First-principles data

PBEsol+DMFT at 600 K with a fixed double counting, paramagnetic gives HfTi7 (Im-3m, no. 229) (double counting: fixed, bands: pbesol, kelvin: 600) a PM-state E_gap (DMFT) of 0.0 eV, a m*/m_band (DMFT) of 1.29, a DMFT electronic specific heat coefficient per formula unit of 57.9 mJ/(mol K²), a largest long-lived local moment along one axis in paramagnetic DMFT of 0.42 Bohr magnetons and a largest instantaneous local magnetic moment along one axis from DMFT of 1.72 Bohr magnetons. r²SCAN predicts that PdRh2Ru (R-3m, no. 166) has a reflectivity at 450 nm of 75 %, a reflectivity at 550 nm of 79 %, a reflectivity at 633 nm of 81 % and a reflectivity at 650 nm of 81 %. r²SCAN gives Cr2K2O8Sr (R-3m, no. 166) a nearest-neighbour Cr–O distance of 1.63 Å, a nearest-neighbour Sr–O distance of 2.60 Å and a nearest-neighbour K–O distance of 2.64 Å. r²SCAN predicts that Al16Pt9Sr2 (Immm, no. 71) has a resistivity × MFP, worst axis of 43.4 ×10⁻¹⁶ Ω m². r²SCAN predicts that Pa2TeO8 (C2/m) has a calculated Eg^dir (with SOC) of 2.80 eV. r²SCAN gives Heusler Co2FeGa a dν/dP of the highest-wavenumber mode of 2.5 cm-1/GPa, a Grüneisen parameter of the highest-frequency mode of 1.92, a minimum mode Grüneisen parameter γ_min (ω ≥ 50 cm-1) of 1.92 and a modulus of volume elasticity of 201 GPa. r²SCAN gives Ge2IrMg4Ru (P-6m2, no. 187) a resistivity × MFP, worst axis of 25.8 ×10⁻¹⁶ Ω m². r²SCAN+rVV10 gives K3La3S8Ti (R-3m, no. 166) an energy separation ΔE to the next valence band of 0.00 eV. r²SCAN predicts that K2O2Sn (P2_12_12_1, no. 19) has a Raman shift of the strongest line of 569 cm⁻¹, an integrated intensity of the strongest Raman line as a percentage of the total of 24, a scattering efficiency of the most intense Raman band of 76 ×10⁻⁹ per cm per sr, a Raman scattering efficiency integrated over the whole spectrum of 320 ×10⁻⁹ per cm per sr and a ⟨ε∞⟩ of 3.51. r²SCAN predicts that Ge2Pd8Te (C2/m, no. 12) has a Pd 4d projected DOS at the Fermi level (states/eV per Pd atom) of 0.24, a Ge 4s projected DOS at the Fermi level (states/eV per Ge atom) of 0.059, a Ge 4p projected DOS at the Fermi level (states/eV per Ge atom) of 0.32, a Te 5s projected DOS at the Fermi level (states/eV per Te atom) of 0.064 and a Te 5p projected DOS at the Fermi level (states/eV per Te atom) of 0.45. r²SCAN+rVV10 gives KRbS3Si (C2/m, no. 12) a conduction-band effective mass at 19° from [101] of 0.65 m_e, an electron effective mass along the b axis of 0.70 m_e and a conduction-band effective mass at 3° from [10−1] of 3.1 m_e. r²SCAN gives AlCe3CoS7 (P6_3, no. 173) a saturation magnetisation μ_0M_s of 0.23 T and a spin polarisation at the Fermi level of 87 %. r²SCAN + SOC gives electrons in the conduction band of PtRuSb2Zr2 (I-42d, no. 122) (remark: The undoped crystal's own electrons and holes change the coefficient by 10 μV/K or more up to 10¹⁸ per cm³ at 900 K, and the second set's often at heavier doping and lower temperature too. Those values hang on the gap, and on giving electrons and holes the same relaxation time. HSE06 gives these bands a gap of 1.59 eV) a maximum power factor divided by relaxation time at 300 K of 10 ×10¹⁰ W/(m K² s), a maximum power factor divided by relaxation time at 600 K of 30 ×10¹⁰ W/(m K² s) and a maximum power factor divided by relaxation time at 900 K of 46 ×10¹⁰ W/(m K² s). r²SCAN+rVV10 on a learned potential's paths predicts that Sb_i diffusion in Bi2Sb6Sn3 (R-3m, no. 166) (path: the easiest) has a migration energy ΔEm of 0.48 eV. r²SCAN predicts that Au4Cu8Ga (Pmm2, no. 25) has a g(EF) of 0.26 per eV per atom. HSEsol gives rock-salt BrNa a formation enthalpy of -1.7 eV atom⁻¹. In the lab, it shows a formation enthalpy of -361 kJ/mol (compiled standard enthalpy).